NaP3O4Br2 (Amm2); PBEsol; volume 14.5 Å³ per atom
Lu2Ir5B4 (Fmmm); r2SCAN; volume 13.5 Å³ per atom
alpha-gallium(III) oxide (R-3c); PET-MAD-S 1.6 (machine-learned potential); volume 9.7 Å³ per atom; vs expt.: Ga2O3 (C2/m): volume 10.44 Å³/atom (273 K, diffraction)
CsNdCr2O8 (cesium neodymium chromium oxide) (P2/c); r2SCAN; volume 16.8 Å³ per atom
SrSnS3 (R-3c); SevenNet-0 (machine-learned potential); volume 24.8 Å³ per atom
LaMnAgGe2 (lanthanum manganese silver germanide) (I-4m2); r2SCAN; volume 20.4 Å³ per atom
BiGaTiS5 (bismuth gallium titanium sulfide) (Pnma); r2SCAN+rVV10; volume 22.7 Å³ per atom
intermetallic ZrFe6Sn6 (P6/mmm); r2SCAN; volume 17.1 Å³ per atom